First-principles data

compound & space group & case & method & remark & result & experimental value \\
\hline
Cu$_{6}$In & R$\bar{3}$ & - & r2SCAN & - & energy above hull (E$_{hull}$) 107 meV/atom; energy of cohesion 3.59 eV/atom; N(E$_{F}$) 0.31 per eV per atom; Sommerfeld constant without mass enhancement 5.18 mJ/(mol K²); ρ 9.08 g/cc & - \\
A15 Mo$_{3}$Sn & - & - & PET-OMAD-S (machine-learned potential) & - & directionally averaged linear coefficient of thermal expansion (CTE) at 300 K 6.661 10⁻⁶/K; thermodynamic Grüneisen parameter γ$_{th}$ at 300 K 1.875; C$_{p}$ at 300 K 94.12 J/(mol K); entropy S at T = 298.15 K 118.96 J/(mol K) & - \\
CaVO$_{3}$ & C2/m & - & r2SCAN & - & energy above hull (E$_{hull}$) 7 meV/atom; energy of cohesion 6.07 eV/atom; N(E$_{F}$) 0.29 per eV per atom; Sommerfeld constant without mass enhancement 3.35 mJ/(mol K²); ρ 4.32 g/cc & CaVO3 (Pnma): Sommerfeld coefficient 9.25 mJ/(mol K²) (below 20 K, by heat-pulse calorimetry, on a polycrystal); CaVO3 (perovskite type, Pnma): density 4.291 g/cm³ (X-ray cell volume) \\
B3P2Sb & P3m1 & - & r2SCAN & - & minimum optical phonon frequency ω$_{min}$ at the Γ point (imaginary modes negative) 80.21 cm-1; directionally averaged linear coefficient of thermal expansion (CTE) at 300 K 3.358 10⁻⁶/K; thermodynamic Grüneisen parameter γ$_{th}$ at 300 K 0.717; C$_{p}$ at 300 K 97.86 J/(mol K); entropy S at T = 298.15 K 87.60 J/(mol K) & - \\
Ti$_{3}$PdPt$_{2}$In$_{3}$ & P$\bar{6}$ & - & PBEsol+DMFT & - & electronic heat capacity coefficient 28.584 mJ/(mol K²) & - \\
Sc4Co3NiIn2 & Amm2 & double counting: fixed, bands: r2scan, kelvin: 600 & r2SCAN+DMFT at 600 K with a fixed double counting & - & magnetic-ion contribution to the states at the poorer edge of the DMFT gap (0 if there is no gap or a wide band sets it) 0.00 %; electronic heat capacity coefficient by DMFT 34 mJ/(mol K²) & - \\
TiPtSi & Pnma & - & r2SCAN+DMFT at 600 K with a fixed double counting & - & magnetic-ion contribution to the states at the poorer edge of the DMFT gap (0 if there is no gap or a wide band sets it) 0.00 %; electronic heat capacity coefficient by DMFT 1.104 mJ/(mol K²) & - \\
Mg$_{5}$ZrAu$_{6}$ & Immm & - & r2SCAN & - & energy above hull (E$_{hull}$) 31 meV/atom; energy of cohesion 3.49 eV/atom; N(E$_{F}$) 0.38 per eV per atom; Sommerfeld constant without mass enhancement 10.7 mJ/(mol K²); ρ 10.67 g/cc; formation energy per atom including spin-orbit coupling -0.607 eV/atom & - \\
melt-quenched amorphous Zr$_{0.59}$Ta$_{0.34}$Ni$_{0.07}$ & - & - & r2SCAN & a learned potential made the glass & vibrational entropy at 300 K 4.86 k_B per atom; E$_{ZPE}$ 23.6 meV/atom & - \\
Cs$_{3}$GdSb$_{2}$O$_{6}$ & P$\bar{3}$m1 & - & r2SCAN & - & isochoric heat capacity C$_{V}$ at T = 50 K 96 J/(mol K); isochoric heat capacity C$_{V}$ at T = 100 K 170 J/(mol K); isochoric heat capacity C$_{V}$ at T = 200 K 233 J/(mol K); isochoric heat capacity C$_{V}$ at T = 298 K 259 J/(mol K); isochoric heat capacity C$_{V}$ at T = 600 K 287 J/(mol K); isochoric heat capacity C$_{V}$ at T = 1000 K 294 J/(mol K) & - \\
Pd$_{3}$Te$_{2}$ & R32 & - & PBEsol+DMFT & - & electronic heat capacity coefficient 3.965 mJ/(mol K²) & - \\
CoB (cobalt monoboride) & Pnma & - & PBEsol+DMFT & - & electronic heat capacity coefficient 0.624 mJ/(mol K²) & Sommerfeld coefficient 0.66 mJ/(mol K²) \\